zinc-blende MnSe [F-43m]
functional: r²SCAN
volume: 25 Å³/atom
experimental value: volume 24.64 Å³/atom (diffraction)

Cu5Pt4Co [P-1]
functional: r²SCAN
volume: 13 Å³/atom

Zr7HfC4N [R3m]
functional: HSE06
volume: 16 Å³/atom

PdGeSeS2 [C2/m]
functional: r2SCAN+rVV10
volume: 22 Å³/atom

C12H16NiO2S8 [P-1]
functional: r2SCAN+D3(BJ)
volume: 12 Å³/atom
experimental value: volume 12.35 Å³/atom (150 K, diffraction)

ZnLa2O2 [I4/mmm]
functional: r²SCAN
volume: 22 Å³/atom

Pa4CeO10 [I4/mmm]
functional: r²SCAN
volume: 14 Å³/atom

SnSrGeO5 [C2/c]
functional: r²SCAN
volume: 14 Å³/atom

PdTeSe [P3m1]
functional: LDA
volume: 21 Å³/atom

Mn3Mo3B4 [Amm2]
functional: r²SCAN
volume: 10 Å³/atom

AlGaCuNi [F-43m]
functional: optB88-vdW
volume: 13 Å³/atom

NbZrAcO6 [P-31c]
functional: PBE0
volume: 15 Å³/atom

Co2Ru10Mo3Ta [I4/mmm], at 7.5 GPa
functional: PBEsol
volume: 13 Å³/atom

ordered Si0.5Ge0.25Sn0.25 [Fmm2], +1% uniaxial strain along [001]
functional: LDA
volume: 25 Å³/atom

Pd7Ge [Fm-3m]
functional: r²SCAN
volume: 15 Å³/atom

NbMo3CN3 [P3m1]
functional: r2SCAN+SOC
volume: 10 Å³/atom

V2MgSe4 [C2/c]
functional: r2SCAN+rVV10
volume: 21 Å³/atom

AlB2-type CaSi2 [P6/mmm]
functional: r²SCAN
volume: 20 Å³/atom
experimental value: CaSi2 (P-3m1): volume 22.25 Å³/atom (diffraction)

Bi2S3O12 [R-3c]
functional: r²SCAN
volume: 17 Å³/atom

AsSI [P21/m]
functional: vdW-DF3-opt1
volume: 29 Å³/atom

FeMn2 [I4/mmm]
functional: r²SCAN
volume: 13 Å³/atom

SnHf4C3 [P63/mmc]
functional: r²SCAN
volume: 15 Å³/atom

BiIrTi6 [Pm-3], at 1.5 GPa
functional: r2SCAN+SOC
volume: 17 Å³/atom

SrMgPt2In [I-4m2]
functional: r²SCAN
volume: 22 Å³/atom